DFT results

Formula & Symmetry & Theory & Result & experimental value \\
\hline
BaAu2 & P6/mmm & r2SCAN & electron phonon coupling lambda 0.29; three lowest branches share of lambda 67 %; superconducting temperature 0.00 K; superconducting temperature anisotropic 0.00 K; Sommerfeld coefficient with phonon enhancement 2.4 mJ/(K² mol of formula units); states of both spins at Fermi level 0.27 per eV per atom & - \\
SrPd₂Al & #59 & r2SCAN & electron phonon coupling lambda 0.21; three lowest branches share of lambda 26 %; superconducting temperature 0.00 K; superconducting temperature anisotropic 0.00 K; Sommerfeld coefficient with phonon enhancement 3.8 mJ/(K² mol of formula units); states of both spins at Fermi level 0.33 per eV per atom & - \\
trigonal BaSi₂ & #164 & r2SCAN & electron phonon coupling lambda 0.35; three lowest branches share of lambda 24 %; superconducting temperature 0.11 K; superconducting temperature anisotropic 0.12 K; superconducting temperature by McMillan's formula 0.14 K; superconducting temperature by Allen and Dynes formula 0.14 K & superconducting temperature 6.8 K (EuGe2 type, high-pressure-synthesised form) \\
LaPd₂Al₂ & #129 & r2SCAN & electron phonon coupling lambda 1.05; three lowest branches share of lambda 45 %; superconducting temperature 5.3 K; superconducting temperature anisotropic 5.3 K; superconducting temperature by McMillan's formula 5.3 K; superconducting temperature by Allen and Dynes formula 5.7 K & - \\
SrPtAs & P63/mmc & r2SCAN & electron phonon coupling lambda 0.80; three lowest branches share of lambda 25 %; superconducting temperature 4.1 K; superconducting temperature anisotropic 4.5 K; superconducting temperature by McMillan's formula 4.3 K; superconducting temperature by Allen and Dynes formula 4.4 K & superconducting temperature 2.4 K (by magnetisation, on a polycrystal) \\
TbNi₄B & #191 & r2SCAN & electron phonon coupling lambda 0.23; three lowest branches share of lambda 16 %; superconducting temperature without 4f moments 0.00 K; superconducting temperature anisotropic without 4f moments 0.00 K; Sommerfeld coefficient with phonon enhancement 6.2 mJ/(K² mol of formula units); states of both spins at Fermi level 0.36 per eV per atom & - \\
ZrSn₂ & #70 & PBEsol + SOC & electron phonon coupling lambda 0.26; three lowest branches share of lambda 22 %; superconducting temperature 0.00 K; superconducting temperature anisotropic 0.00 K; Sommerfeld coefficient with phonon enhancement 3.1 mJ/(K² mol of formula units); states of both spins at Fermi level 0.35 per eV per atom & - \\
Zr₂Sb & #139 & PBEsol + SOC & electron phonon coupling lambda 0.55; three lowest branches share of lambda 35 %; superconducting temperature 1.6 K; superconducting temperature anisotropic 1.8 K; superconducting temperature by McMillan's formula 1.9 K; superconducting temperature by Allen and Dynes formula 2.0 K & - \\